r²SCAN run on Al8Ir2Mo (Immm, #71) (remark: metallic, and in good metals electrons carry most of the heat) finished: Pugh ratio (K/G) = 1.55, longitudinal acoustic velocity = 6.54 km s⁻¹, speed of sound (transverse waves) = 3.86 km s⁻¹, average sound velocity = 4.27 km s⁻¹, Debye temperature = 515 K, minimum lattice contribution to the thermal conductivity = 1.3 W/(m K)
r²SCAN run on Ca2NiCoN2 (Pmmm) finished: heat of formation = -0.74 eV/atom
r²SCAN with HSE06 band edges run on alpha-AlCaF5 (C2/c, #15), lanthanum-on-calcium substitution, at the chemical potential limit most favorable to the defect (remark: further charges may be stable) finished: formation energy in the +1 charge state with the Fermi level at the valence band maximum = -5.74 eV, formation energy in the 0 charge state with the Fermi level at the valence band maximum = 3.03 eV, formation energy in the -1 charge state with the Fermi level at the valence band maximum = 11.32 eV
PET-OMat-S (machine-learned potential) run on Au2SnSb (R-3m), +0.75% biaxial strain in the (11-20) plane finished: lowest zone-centre optic mode frequency (negative when imaginary) = 62.70 1/cm
a hybrid's calculation of manganese's light (HSE06 ΔSCF on r²SCAN+U's structure, scaled to measurement) run on BeZnO2 (Pna21, #33) finished: photon energy of Mn(II) emission = 2.214 eV
a learned potential, harmonic, on a structure that the potential relaxed and DFT didn't run on TiCu5 (P-62m), element: Ti finished: MLIP-predicted lowest ω_opt(Γ) (< 0 if imaginary) = 103 1/cm, maximum phonon frequency at Γ from a machine-learned interatomic potential (no NAC) = 275 1/cm, lowest phonon frequency at cell-doubling wavevectors from a machine-learning potential (negative if imaginary) = 71 1/cm, largest imaginary phonon frequency from a machine-learning potential (given as negative, 0 if none) = 0 1/cm, maximum phonon frequency (machine-learning potential) = 284 1/cm, first moment of the normalised phonon DOS from a machine-learned potential = 172 1/cm
MGGAC run on YTiTa2O8 (I-4) finished: maximum site-projected spin moment = 0.926 μ_B
r²SCAN+rVV10 run on ZrSe2O6 (R-3, #148) finished: maximum zone-center phonon frequency without the nonanalytic correction = 934 1/cm, Raman shift of the strongest line from 120 to 400 cm⁻¹ = 298 1/cm, Raman scattering efficiency of the strongest peak in the 120–400 cm⁻¹ range = 228.3 10⁻⁹ per cm and steradian, area of the most intense Raman band in the 120–400 cm⁻¹ range as a percentage of the full-spectrum area = 18 %, combined scattering efficiency of all Raman peaks from 120 to 400 cm⁻¹ (longitudinal optical phonons omitted) = 474.4 10⁻⁹ per cm and steradian
SevenNet-l3i5 (machine-learned potential) run on TiTaCu (P4/nmm) finished: mean atomic volume = 15.9 Å^3/atom
DD-RSH-CAM run on 3C-SiC (F-43m, #216), calcium-on-silicon substitution finished: ε(-1/-2) − Ev = 2.00 eV, Ec − ε(-1/-2) = 0.46 eV
mTASK run on WHfS4 (100) surface (P21, #4), t_film = 11.3 Å (remark: doubtful: the gap is so narrow that the bands may be crossed or inverted) finished: calculated Eg^dir = 0.069 eV
PBEsol run on CoCu4Ru3 (Amm2, #38), same cell size and shape as Ru3Rh4Co finished: magnetic moment = 0.36 μB/atom
r²SCAN run on Al2GeSe (Pna21) finished: magnetic moment = 0.00 μB/atom
r²SCAN shifted to the HSE06 gap run on Ga2MgS4 (I-42m, #121) finished: direct optical absorption onset E_onset at 1 μm⁻¹ = 3.31 eV, calculated energy difference ΔE (absorption onset minus band gap) = 0.10 eV, direct optical absorption onset E_onset at 10 μm⁻¹ = 4.50 eV, linear absorption coefficient (direct transitions, 589 nm) = 0.00 per μm, theoretical maximum power conversion efficiency of a 0.5 μm thick solar cell from direct absorption = 2.0 %
r²SCAN run on Rh2Y3Sb3 (01-15) surface (R-3m, #166) finished: work function Φ = 3.49 eV
r²SCAN with HSE06 band edges run on BeZn3S4 (I-42m, #121), interstitial sulfur finished: E_ZPL (hole capture, initial charge -2) = 3.05 eV, structural relaxation energy after a defect of charge -2 captures a hole = 1.15 eV, ⟨ħω⟩ (h⁺ capture, initial q = -2) = 24 meV, lower-bound Huang-Rhys factor for capture of a hole by the defect with charge -2 = 47.2, classical barrier for nonradiative hole capture in charge state -2 = 0.78 eV, luminescence band maximum for radiative capture of a hole by the defect with charge -2 = 1.90 eV